Calculated properties

S3Sc2(0001) surface in R-3, terminated by half a plane of Sc over 3 S, from the bulk band edges; r²SCAN; surface ionization energy 4.47 eV
CdO, film, in (110) orientation,, about 11 Å thick, with zinc in place of the outermost cadmium; r²SCAN; ionization energy 5.92 eV
Bi2Ge2Se5(0001) surface in P-3m1; r2SCAN+rVV10; surface ionization energy 5.62 eV
BeSnAsP in Cc, (010) surface, ending in P over Be, from the bulk band edges; r²SCAN; surface ionization energy 5.22 eV
UO2F2, S substituting for F in a sheet, 1 in 14; PBEsol+U (remark: doubtful: the result may have an error that comes from the set-up or the analysis); ionization energy 8.26 eV
S2Se4Zr3 in C2/m, freestanding sheet, 3-layer; HSE06+D3(BJ); surface ionization energy 6.30 eV
BaCa2Sb2 in P-3m1, (10-10) surface, ending in half a plane of Ba over CaSb, from the bulk band edges; HSE; surface ionization energy 3.28 eV
STeW, freestanding sheet, bilayer, parallel stacking, S over Te; LDA (remark: doubtful); ionization energy 3.35 eV
ordered BeTe0.5Se0.5(11-20) surface in R3m; r²SCAN; surface ionization energy 5.60 eV
AlCa2FO9Si2Ti(110) surface in P1, terminated by 2 O over 2 O and Ca2AlTiSi2OF, from the bulk band edges; r²SCAN; surface ionization energy 7.53 eV
Ag3In2O12P3(010) surface in C2/c, terminated by half a plane of Ag4O4 over 2 O, from the bulk band edges; HSE; surface ionization energy 7.56 eV
CsLaTe2(11-20) surface in R3m, 11.7 Å thick; HISS; surface ionization energy 4.69 eV
BaF12Sb2(001) surface in P-1, terminated by F over F and F, from the bulk band edges; HSE; surface ionization energy 12.48 eV
Cl5Pa(001) surface in C2/c, terminated by Cl over Cl and PaCl, from the bulk band edges; HSE; surface ionization energy 9.31 eV
C6H15NO8(001) surface in P21, terminated by H (out of CH) over H, N, half a plane of H, half a plane of H, H, C, C (out of CH) and H2O, from the bulk band edges; r2SCAN+rVV10; surface ionization energy 4.75 eV
AlSiO3(OH) in P21/c, (10-1) surface, ending in O over H, from the bulk band edges; r²SCAN; surface ionization energy 8.01 eV
Cs2AgBiCl6 double perovskite in Fm-3m, (111) surface; r2SCAN+rVV10; surface ionization energy 5.47 eV; vs observed: Cs2AgBiCl6 (Fm-3m): surface ionisation energy 6 eV (film, UPS)
low-temperature 4H-MnO3Sr(001) surface, terminated by O over Mn, from the bulk band edges; HSE; surface ionization energy 8.87 eV
Ag2O11Te4(010) surface in P-1, terminated by half a plane of O over half a plane of O and O, from the bulk band edges; r²SCAN; surface ionization energy 7.43 eV
Ca6GaN5(0001) surface in P63/mcm, terminated by half a plane of Ca over GaN3, from the bulk band edges; r²SCAN (remark: The ionisation energy lies outside the usual range, so it may be wrong); surface ionization energy 1.69 eV
Ba10(PO4)6S in P-3, (01-11) surface, ending in O over Ba, O, O, PO, Ba, O, Ba, O, P and BaO3, from the bulk band edges; r²SCAN; surface ionization energy 4.15 eV
Ag2SiTe3(11-1) surface in Cc, terminated by Te over Te and Si, from the bulk band edges; r2SCAN+rVV10; surface ionization energy 4.95 eV
I5In4Rb(110) surface in I4/m, 7.7 Å thick; rVV10; surface ionization energy 5.32 eV
CdO4Se(100) surface in Pmn21, 9.9 Å thick; GGA-PBEsol; surface ionization energy 7.94 eV